First-principles data

crystal, symmetry, system, experimental value, functional, remark, result
CuAu-type InGaAs2, -, "S_{As}-Be_{Ga} pair, an ordered alloy", -, DFT-r2SCAN, -, binding energy Eb (positive if bound) for Be_{Ga}′ + S_{As}^{•} ⇌ (Be_{Ga}-S_{As})^{×} 0.40 eV
Y2MgNi2, "Immm, #71", -, -, DFT-r2SCAN, -, "ħω_p 3.90 eV; Fermi-surface rms average of vF 4.14 ×10⁵ m/s; ρ0 × λ 14.2 ×10⁻¹⁶ Ω m²; minimum unscreened plasma frequency 3.05 eV; ωp,max 5.09 eV; figure of merit ρλ along the optimal transport axis 8.96 ×10⁻¹⁶ Ω m²"
Y4Co3Ni, Pmm2, -, -, DFT-r2SCAN, -, rigidity modulus 28.0 GPa; tensile modulus 74.0 GPa; ν 0.32; density ρ 5.93 g/cm^3; inverse volume compressibility 68.5 GPa; universal anisotropy index A^U 0.74
C36H32O4, P-1, -, -, HSE06+D3(BJ), -, theoretical VBM–CBM gap 4.3 eV
AgAuSe, "P21, #4", -, -, DFT-HSE06, -, theoretical minimum direct energy gap 0.50 eV; theoretical band gap including spin-orbit coupling 0.00 eV
weberite-type La3TaO7, "Cmcm, #63", -2% uniaxial strain along [010], "unstrained La3TaO7 (orthorhombic weberite, Cmcm): band gap 4.6 eV", r2SCAN0+SOC, -, theoretical VBM–CBM gap 6.0 eV
Na2LuScSeS3, "Pm, #6", -, -, DFT-PBEsol, without LO-TO splitting, highest phonon wavenumber at q = 0 (without LO–TO splitting) 294 cm⁻¹
CsHIBr, "Pm, #6", -, -, r2SCAN+rVV10, -, average Bader charge of Cs 0.85 e; average Bader charge of H 0.20 e; average Bader charge of I -0.57 e; average Bader charge of Br -0.48 e
K2Ge(IO3)6, "R-3, #148", at 600 K, -, DFT-r2SCAN, -, frequency at 50% cumulative lattice thermal conductivity for 100 nm grains 42 cm⁻¹; frequency at 90% cumulative lattice thermal conductivity for 100 nm grains 257 cm⁻¹
Fe3PtNi4, "C2/m, #12", -4.5% biaxial strain in the (010) plane, -, DFT-HSE06, -, net magnetization 1.6 Bohr magnetons per atom
MgPdCuAu, F-43m, -, -, DFT-r2SCAN, -, closest Mg–Au contact distance 2.69 Å; closest Mg–Pd contact distance 2.69 Å; closest Pd–Cu contact distance 2.69 Å
In3AlS6, "Cm, #8", -, -, HSE06+D3(BJ), -, lowest zone-center optical phonon frequency (negative if imaginary) -44.24 cm⁻¹
Fe5Ni2Pt, I4/mmm, -, -, DFT-r2SCAN, -, magnitude of ms(Ni) with SOC 0.80 μ_B; magnitude of ms(Pt) with SOC 0.45 μ_B; total spin moment M_spin with spin–orbit coupling (SOC) 16.39 μB per formula unit
Au8InGe2, "C2/m, #12", -, -, DFT-r2SCAN, -, "ε″ (interband, 0.5 eV) 134; ε″ (interband, 0.75 eV) 90; ε″ (interband, 1 eV) 69; ε″ (interband, 1.25 eV) 51; ε″ (interband, 1.5 eV) 35; ε″ (interband, 2 eV) 21"
InGa2Bi2, "P4/mbm, #127", -, -, r2SCAN+rVV10, -, 400–700 nm absorption cross section per volume of a sphere in water in the small-particle limit 4.9 μm²/μm³; 700–1350 nm absorption cross section per volume of a sphere in water in the small-particle limit 1.6 μm²/μm³
Ca3AsP2, P-62m, "Si substituting for As, 1 in 6", -, SCAN+rVV10, doubtful: it includes the strain energy of another functional's geometry, substitutional energy 2.1 eV
La2O2Te, "I4/mmm, #139", at 600 K, -, DFT-r2SCAN, -, phonon frequency below which 50% of the heat is carried 65 cm⁻¹; phonon frequency below which 90% of the heat is carried 339 cm⁻¹
YCuMo2O8, "P-1, #2", -, -, DFT-HSE06, -, lowest zone-center optical phonon frequency (negative if imaginary) 56.54 cm⁻¹
RbEuMo2O8, "P4/nnc, #126", -, -, DFT-HSE06, -, theoretical VBM–CBM gap 3.1 eV
CaAsO2I, "P21/m, #11", -, -, r2SCAN with spin–orbit coupling, -, VB spin splitting 0.00 meV; α (VB spin splitting) 0.00 eV Å; conduction-band spin splitting Δc 0.00 meV; CB spin-splitting coefficient α 0.00 eV Å
Pb2TiO4, "Pnma, #62", -, -, DFT-r2SCAN, -, 2p-projected electron count per O site in the occupied bands 4.9; occupied O 2p band centre relative to the VBM -2.51 eV
Mn2HfWO8, "Cmmm, #65", -, -, r2SCAN+U, -, dω_max/dP 3.1 cm-1/GPa; Grüneisen parameter of the highest-frequency mode 0.53; minimum phonon Gruneisen parameter with a low-frequency cutoff of 50 cm-1 -3.9; incompressibility 140 GPa
RaNiH4, "Cmcm, #63", -, -, DFT-r2SCAN, -, "ε″ (interband, 3 eV) 7.2; ε″ (interband, 5 eV) 3.3"
Au3NbTe4, P-43m, -3% biaxial strain in the (110) plane, -, DFT (LDA), doubtful, mean electronic dielectric constant ε∞ 11.69; long-wavelength refractive index n∞ averaged over polarisation directions 3.418
B1 NaH(100) with a delafossite PtCoO2(0001) overlayer, -, -, -, r2SCAN+rVV10, -, shortest film–substrate distance 1.57 Å; interfacial dipole 4.64 eV
Cs4Rb3KBr8, R-3m, -, -, r2SCAN+rVV10, -, average QTAIM atomic volume of Cs 40.5 Å^3; average QTAIM atomic volume of Rb 29.8 Å^3; average QTAIM atomic volume of K 23.5 Å^3; average QTAIM atomic volume of Br 48.7 Å^3
SrCaLa2Ir, P4/mmm, -, -, DFT-r2SCAN, -, rigidity modulus 20.2 GPa; tensile modulus 51.8 GPa; ν 0.28; density ρ 5.22 g/cm^3; inverse volume compressibility 38.0 GPa; universal anisotropy index A^U 0.43
Pb2HgZn3Te6, "P3m1, #156", -, -, DFT-r2SCAN, -, mean atomic volume 35 Å^3/atom
Nb2NiRuSn2, "I-42d, #122", -, -, HSE06 with spin–orbit coupling, -, intrinsic thermopower at 600 K -70 uV/K; intrinsic thermopower at 900 K -99 uV/K
Ba2InSn6, "P-3m1, #164", -, -, DFT-r2SCAN, -, barium electric field gradient (Vzz) -2.86 ×10²¹ V/m²; EFG asymmetry parameter η at the Ba site 0.00; magnitude of e²qQ/h at the Ba site 16.3 MHz; frequency of the uppermost Ba NQR line 8.16 MHz; indium electric field gradient (Vzz) -3.99 ×10²¹ V/m²; EFG asymmetry parameter η at the In site 0.00
Mg4NiAg3, "P4/mmm, #123", -, -, DFT-r2SCAN, -, compression modulus 76 GPa
trirutile Cr2WO6, -, -, volume 10.28 Å³/atom (diffraction), r2SCAN+U, -, mean atomic volume 10 Å^3/atom